weberite-type Sm3TaO7 (C222_1, #20); r²SCAN; bulk modulus K 145 GPa
C5H6N3Br (P-1, #2); r2SCAN+rVV10; bulk modulus K 11 GPa
Y2Pt3CuSi4 (P-4m2); r²SCAN; bulk modulus K 157 GPa
MgY2SiN4 (I-42m, #121); SevenNet-0 (machine-learned potential); bulk modulus K 120 GPa
La3Pt4In2Ge2 (P-3m1); r²SCAN; bulk modulus K 94 GPa
Pt3Pd2 (P-3m1); HSE06; bulk modulus K 236 GPa
skutterudite PrOs4P12; r²SCAN; bulk modulus K 187 GPa
Mg2Pt (I4/mcm, #140); r²SCAN; bulk modulus K 76 GPa
Sb4TeSe2 (R-3m, #166); r2SCAN+D4; bulk modulus K 34 GPa
antifluorite K2O; r²SCAN; bulk modulus K 32 GPa
Sr4Ca9Cd4O17 (P4/mmm); r²SCAN; bulk modulus K 95 GPa
ErPt (Pnma); r²SCAN; bulk modulus K 118 GPa
Ba2SiN2 (Cmce, #64); r²SCAN; bulk modulus K 53 GPa
MgNiRhSb (F-43m, #216); r²SCAN; bulk modulus K 144 GPa
MnNi6Al (Fm-3m, #225); r²SCAN; bulk modulus K 192 GPa
FeCo2Al4 (I4/mmm, #139); r²SCAN; bulk modulus K 133 GPa
MgF2 (I4_1/amd, #141); r²SCAN; bulk modulus K 80 GPa [experiment: MgF2 (P42/mnm): bulk modulus = 99.1 GPa]
LaMgZn2Al (I-4m2); r²SCAN; bulk modulus K 66 GPa
HoVO4 (P2_1/c, #14); r²SCAN; bulk modulus K 123 GPa [experiment: HoVO4 (I41/amd): bulk modulus = 143 GPa (powder, high-pressure X-ray diffraction in argon)]
ScSbS3 (P21/m); r2SCAN+rVV10; bulk modulus K 36 GPa
CaMg8Ag4 (I4/mmm, #139); r²SCAN; bulk modulus K 53 GPa
Cd6ZnHg3Se2Te8 (Pm, #6); Stillinger-Weber (force field); bulk modulus K 46 GPa
SrLaMnRhO6 (R3); r2SCAN+U; bulk modulus K 179 GPa
Ni6Ag2Sn4BiSb (P1, #1); PET-OMat-S (machine-learned potential); bulk modulus K 97 GPa
GaAl3 (P6_3/mmc, #194); r²SCAN; bulk modulus K 83 GPa
Ag7Au2 (P-31m); r²SCAN; bulk modulus K 114 GPa
C10H18N2O6Zn2 (P2_1/c, #14); r2SCAN+rVV10; bulk modulus K 28 GPa
HfVIr (Imma, #74); r²SCAN; bulk modulus K 227 GPa
Ca3MgIn (Cmcm, #63); r²SCAN; bulk modulus K 28 GPa
Cr23C6-type Ni20Al3B6; r²SCAN; bulk modulus K 239 GPa
YBi3O6 (R-3, #148); r²SCAN; bulk modulus K 54 GPa
Sn2(SO4)3 (P-1, #2); r²SCAN; bulk modulus K 32 GPa